First-principles data

Q: What does MACE-MPA-0 (machine-learned potential) give for hexagonal RhSb (space group P63/mmc)?
A: The lowest q = 0 optical phonon frequency ν_opt (minus sign if imaginary) is 102.9 cm⁻¹.

Q: What does r2SCAN+rVV10 give for CsYCdSe3 (space group Cmcm)?
A: The ω_max is 226 cm⁻¹, the highest LO phonon frequency at Γ is 226 cm⁻¹, the centroid of the phonon DOS is 116 cm⁻¹, the Debye temperature from the mean lattice vibrational frequency is 223 K, the widest gap in the phonon density of states is 0 cm⁻¹ and the energy of zero-point lattice vibrations is 21.6 meV per atom.

Task: estimate the r2SCAN result for Mn2Co2GeSi (space group Pmc21).
Answer: avg. Bader vol. (Mn) 11.0 Å3, avg. Bader vol. (Co) 12.6 Å3, avg. Bader vol. (Ge) 15.0 Å3 and avg. Bader vol. (Si) 12.7 Å3

Task: estimate the r2SCAN result for amorphous Co67B9P24 (at.%) (remark: a learned potential made the glass).
Answer: mass density ρm 7.588 g/cm3, average coordination number 11.2, mean bond length 2.415 Å and energy of formation ΔEf -0.178 eV atom⁻¹

Task: estimate the r2SCAN result for monoclinic nickel diphosphide.
Answer: vibrational free energy F_vib at T = 50 K 56 meV per atom, vibrational free energy F_vib at T = 100 K 55 meV per atom, vibrational free energy F_vib at T = 200 K 46 meV per atom, vibrational free energy F_vib at T = 298 K 29 meV per atom, vibrational free energy F_vib at T = 600 K -63 meV per atom and vibrational free energy F_vib at T = 1000 K -241 meV per atom

Task: estimate the r2SCAN result for orthorhombic Y2HfO5 (space group Cmcm).
Answer: lattice parameter along the a axis 4.085 Å, b lattice parameter 11.18 Å, unit-cell parameter c 10.81 Å, mass per unit volume 5.872 g/cm3, mean distance to the closest neighbouring atom 2.107 Å and minimum atomic pair distance r_min 2.010 Å

Task: estimate the r2SCAN+U+rVV10 result for KLi2MnBr6 (space group P-1).
Answer: net magnetic moment μ 0.00 Bohr magnetons per atom

Task: estimate the r2SCAN with HSE06 band edges result for a Mg_Cu center in orthorhombic BaCuScS3 (space group Cmcm) (growth conditions giving the lowest defect formation energy).
Answer: defect formation energy of the +1 charge state for EF at the valence band edge -0.52 eV and defect formation energy of the 0 charge state for EF at the valence band edge 1.22 eV

Task: estimate the r2SCAN result for trigonal CaScPuO6 (space group P-31c).
Answer: magnetisation μ0M 0.093 T

Task: estimate the r2SCAN+rVV10 result for La3Sb2S (space group P-3m1).
Answer: specific surface energy of the easiest face in its most favourable termination 0.67 J m⁻² and work function of the most stable termination of the lowest-energy surface 3.22 eV

Task: estimate the r2SCAN and r2SCAN+rVV10 result for tetragonal Ga4SnSb2Te (space group I-42m).
Answer: high-frequency relative permittivity 15.6, ε0 − ε∞ 1.80, real part of the refractive index 3.96, birefringence 0.030, reflectivity below the band gap 0.356 and electronic polarizability volume 45.9 Å³ per formula unit

Task: estimate the r2SCAN result for monoclinic Ni6Zn5Ga (space group P2/m).
Answer: electronic density of states at the Fermi level N(EF) 0.29 per eV per atom

Task: estimate the r2SCAN result for hexagonal Mg4RhPtSi2 (space group P-6m2).
Answer: average volume per atom 16.8 Å³ per atom

Q: What does r2SCAN give for trigonal ordered InAs0.25Sb0.75 (space group P3m1)?
A: The near-Fermi-level density of states (DOS, window half-width ≈ 0.4 eV) is 0.047 states/eV per atom.

Task: estimate the rSCAN result for LaIr (space group P63/mmc).
Answer: average volume per atom 25.1 Å³ per atom

Task: estimate the r2SCAN result for monoclinic La4Ru2Pt (space group Cc).
Answer: mean Bader effective charge QB of La 1.19 e, mean Bader effective charge QB of Ru -1.58 e and mean Bader effective charge QB of Pt -1.61 e

Task: estimate the r2SCAN+rVV10 result for rhombohedral SrLaSeS (space group R3m).
Answer: La–S nearest-neighbor distance 2.96 Å, Sr–S nearest-neighbor distance 2.99 Å and La–Se nearest-neighbor distance 3.05 Å

Task: estimate the GFN1-xTB (tight binding) result for zincblende beryllium selenide (+2.4% biaxial strain parallel to (111)) (remark: without LO-TO splitting).
Answer: maximum zone-center phonon frequency (no LO-TO splitting) 542 cm⁻¹
As measured, BeSe (F-43m) has a highest zone-centre phonon of 501 cm⁻¹ (film, Raman scattering).

Q: What does r2SCAN+rVV10 give for M'-GdTaO4 (010) on orthorhombic MgTi2O5 (001)?
A: The interface separation energy is 1.22 J m⁻², the shortest film–substrate distance is 1.97 Å and the interface dipole Δ is -0.03 eV.

Task: estimate the HSE06 + SOC result for Zr3Ni4Bi2Sb2 (space group I-42m).
Answer: intrinsic Seebeck coefficient at room temperature with DOS scattering -296 μV/K, intrinsic Seebeck coefficient at 600 K with DOS scattering -44 μV/K and intrinsic Seebeck coefficient at 900 K with DOS scattering -24 μV/K

Q: What does HSE06 give for Zn(N3)2 (space group C2)?
A: The calculated bandgap energy is 4.98 eV.

Q: What does r2SCAN+U+rVV10 give for MgMn5Br12 (space group C2/m)?
A: The θCW is 2.7 K.

Task: estimate the PBEsol+DMFT result for cubic RhPtNiGa (space group F-43m) ((110) plane strained biaxially by +2.25%, remaining dimensions unchanged).
Answer: largest local d moment surviving at long times in the paramagnet 0.715 μ_B and maximum equal-time d-shell moment 1.187 μ_B

Task: estimate the r2SCAN result for hexagonal KLiZnH4 (space group P63).
Answer: formation energy from the elements -0.30 eV atom⁻¹